First-principles data

Within DFT-r2SCAN, Au2Ba2Pt [C2/m, no. 12] (remark: metallic, and in good metals electrons carry most of the heat) is found to have a bulk over shear modulus of 2.73, a longitudinal sound speed of 2.64 km/s, a transverse sound speed of 1.31 km/s, a mean sound speed of 1.47 km/s, a Debye temperature of 141 K and a minimum lattice thermal conductivity of 0.30 W/(m K).
AlInS3 [Cmc2_1, no. 36] was studied in r²SCAN+rVV10, where its formation energy equals -0.94 eV per atom.
Within DFT-HSE06, In3TeSe3 [R-3] is found to have a computed band gap of 0.00 eV.
lanthanum orthotellurate (La2TeO6) [P2_1/c, no. 14] was studied in DFT-r2SCAN, where its formation energy equals -2.70 eV per atom.
Within MN15, AlCuS4Zn2 [I-42m, no. 121] is found to have a computed band gap of 4.79 eV.
δ-vanadium oxyphosphate was studied in DFT-r2SCAN, where its mean Bader charge (V) equals 2.37 e, its mean Bader charge (P) equals 3.91 e and its mean Bader charge (O) equals -1.26 e.
Ga2Te5 [I4/m] (-1.2% biaxial strain in the (001) plane) was studied in DD-PBE0, where its computed band gap equals 1.28 eV. In the lab, Ga2Te5 (I4/m) shows a smallest direct gap of 1.36 eV (film, optical absorption corrected for scattering).
KAgMnI4 [I-4] was studied in DFT-HSE06, where its computed least direct gap equals 3.67 eV and its computed band gap with spin-orbit coupling equals 3.44 eV.
Within DFT-r2SCAN, Ge4MnNiY2 [Amm2, no. 38] is found to have a nearest neighbours (Ni–Ge) of 2.27 Å, a nearest neighbours (Mn–Ge) of 2.38 Å and a nearest neighbours (Y–Ge) of 3.07 Å.
MgNiRh4In2 [P4/mmm] was studied in r²SCAN+SOC, where its orbital moments (spins along c, Ni) equals 0.096 μB and its orbital moments (spins along a, Ni) equals 0.096 μB.
Within r²SCAN+rVV10, Cd4HgTe5 [R3m, no. 160] is found to have a mean phonon frequency (Hg) of 59 cm-1, a mean phonon frequency (Cd) of 95 cm-1 and a mean phonon frequency (Te) of 107 cm-1.
Within DFT-HSE06, Be2CuGaSe4 [I-42m, no. 121] is found to have a computed least direct gap of 2.82 eV and a computed band gap with spin-orbit coupling of 2.71 eV.
Within DFT-r2SCAN, Cl3ErO12 [P6_3/m, no. 176] is found to have a bulk modulus of 36 GPa.
B2GaIn4P7 [Imm2, no. 44] was studied in DFT-HSE06, where its computed smallest direct gap equals 0.979 eV and its median energy of the optical transitions equals 5.043 eV.
GaNiRh6 [C2/m, no. 12] was studied in DFT-r2SCAN, where its shear modulus equals 111 GPa, its Young's modulus equals 290 GPa, its Poisson ratio equals 0.31, its density equals 11.5 g/cm³, its hydrostatic bulk modulus equals 248 GPa and its universal anisotropy index equals 0.56.
C16H14S2 [P-1, no. 2] was studied in r²SCAN+rVV10, where its electron mass (along a) equals 0.46 m_e and its electron mass (at 2° from b) equals 5.9 m_e.